At the r²SCAN level, Ca7IrN6 (Ibam, #72) shows a C44 of 41.4 GPa, a C55 of 36.3 GPa and a C66 of 51.3 GPa.

At the r²SCAN level, Sr2AgAu6Ga (C2/m, #12) shows a ρλ along the worst axis of 33.3 ×10⁻¹⁶ Ω m².

At the r2SCAN+rVV10 level, NiSiSe3 (C2/m, #12) (at 300 K) shows a median speed of the phonons responsible for heat conduction along the easiest heat-flow direction of 2.5 km s⁻¹ and a median heat-carrier lifetime in the most thermally conductive direction of 13 ps.

At the r2SCAN+U level, AgMnAuO4 (Imma) shows an electron m* (∥ b) of 2.8 m₀, an effective electron mass in the c direction of 4.3 m₀ and a m_e*[100] of 4.9 m₀.

According to r²SCAN, LaSc2Mg (P4mm, #99) has a logarithmic derivative of the magnetic moment with respect to volume of 0.20 and a bulk modulus B of 42.6 GPa.

According to r2SCAN+rVV10, MgIrAl2 (P4/mmm) has a V/N of 16 A^3/atom.

At the r²SCAN level, KNbS2 (P63/mmc, #194) shows a u_rms of K along c at 298 K of 0.096 angstrom, an rms vibrational amplitude of potassium in a direction perpendicular to c at 298 K of 0.113 angstrom, a u_rms of Nb along c at 298 K of 0.063 angstrom, an rms vibrational amplitude of niobium in a direction perpendicular to c at 298 K of 0.063 angstrom, a u_rms of S along c at 298 K of 0.071 angstrom and an rms vibrational amplitude of sulfur in a direction perpendicular to c at 298 K of 0.077 angstrom.

At the r²SCAN level, Sn-119 Moessbauer spectrometry of HfNiIrSn (F-43m, #216) shows a δ(Sn) relative to CaSnO3 or SnO2 of 1.17 mm/s and a tin quadrupole splitting Δ of 0.00 mm/s.

At the r2SCAN+SOC level, Na3LiHf2Se6 (C2/m) shows a hole-band spin splitting of 0.00 meV, a valence-band linear Rashba/Dresselhaus spin-splitting coefficient of 0.00 eV Å, an energy separation of the spin-split conduction bands of 0.00 meV and a spin-splitting parameter α of the conduction band of 0.00 eV Å.

At the r2SCAN and r2SCAN+rVV10 level, Ho(OH)2Cl (P21/m, #11) shows a low-frequency dielectric constant of 10.

According to r2SCAN+rVV10, InSiTe3 (C2/m, #12) (at 300 K) has a κ_L along a in a single 100 nm grain of 1.9 W/m-K, a κ_L along b in a single 100 nm grain of 1.8 W/m-K and a lattice contribution to the thermal conductivity along c within one grain of size 100 nm of 0.57 W/m-K.

According to r²SCAN, ZrNi2Cu (Pmmn, #59) has a real part of the dielectric constant at a wavelength of 633 nm of 0.86 and an imaginary part of the dielectric constant at a wavelength of 633 nm of 26.

According to r²SCAN, BaNiAl (P213) has an unscreened free-carrier plasma energy ħω_p of 2.75 eV, a ħω of the lowest plasmon of 10.46 eV, a LSPR quality factor −ε′/ε″ (λ = 633 nm) of 0.11, a total solar absorptance of an opaque surface of 48 %, a T_lum (film thickness 10 nm) of 28 % and an average interband dielectric loss factor ε″ over the 800–2500 nm band of 20.

At the HSE level, amorphous Si0.48Sr0.32Sc0.2Ox (remark: a learned potential made the glass) shows a theoretical E_g including tail states of 5.487 eV.

At the r²SCAN level, SrPdGa (Pbcm, #57) shows a Bader volume averaged over Sr sites of 20.4 Å3, a Bader volume averaged over Pd sites of 26.2 Å3 and a Bader volume averaged over Ga sites of 21.6 Å3.

According to r²SCAN, Y3Cu2Zn (P-3m1) has a Bader volume averaged over Y sites of 17.0 Å3, a Bader volume averaged over Cu sites of 25.5 Å3 and a Bader volume averaged over Zn sites of 26.1 Å3.

According to r2SCAN+rVV10 shifted to the HSE06 gap, C16H12CoO6 (P21/c, #14) has a static index of refraction (electronic only) of 1.78, an electronic part of the relative permittivity (ε_el) of 3.18, a RI at 589 nm of 1.83, a long-wavelength refractive-index anisotropy of 0.312, an optical anisotropy Δn (589 nm) of 0.365 and a constringence of 21.

At the r2SCAN+rVV10 level, Na2NpCl6 (P42/mnm, #136) shows an E_form of -2.2 eV per atom.

According to r²SCAN, LaNi2Ge2 (P4/nmm, #129) has a theoretical band gap of 0.0 eV. When LaNi2Ge2 (I4/mmm) is measured, the band gap is 0 eV (a metal, no gap).

At the r²SCAN level, calcite-type ScBO3 (R-3c, #167) (at 300 K) shows a phononic part of the thermal conductivity for heat flow along the crystallographic a axis of 18 W/m-K, a κ_ph ∥ b of 18 W/m-K and a c-axis lattice thermal conductivity of 17 W/m-K. In experiments on it, the thermal conductivity is 23 W/(m K) (along c, 300 K, absolute steady-state longitudinal heat flow).

According to r²SCAN, a dilute Se solute in L10 NiPt (P4/mmm) (remark: it replaces Pt) has a solution energy at the solubility limit of 1.52 eV and a ΔV on adding the solute of 2.9 Å³ per solute atom.

At the r²SCAN level, SrBeF4(11-1) (P21/c, #14) (top layer F (out of 3 F), then 2 F (out of 3 F) and Sr) shows a height of occupied surface states above the valence-band maximum (VBM) of 0.49 eV, an E_CBM − E_SS (lowest unoccupied surface state) of 0.32 eV and a direction-averaged surface stress (tensile positive) of 1.4 N/m.

At the r2SCAN+rVV10 level, F-43m ZnS (110) on top of C2/m AlNbO4 (110) shows an interface separation energy of 0.589 J/m², a shortest film–substrate distance of 2.13 angstrom and an interface dipole potential of 1.01 eV.

At the r2SCAN shifted to the HSE06 gap level, La2SF4 (R-3m, #166) shows a n_⊥c (λ = 589 nm) of 1.98 and a refractive index along the c axis at 589 nm of 1.96.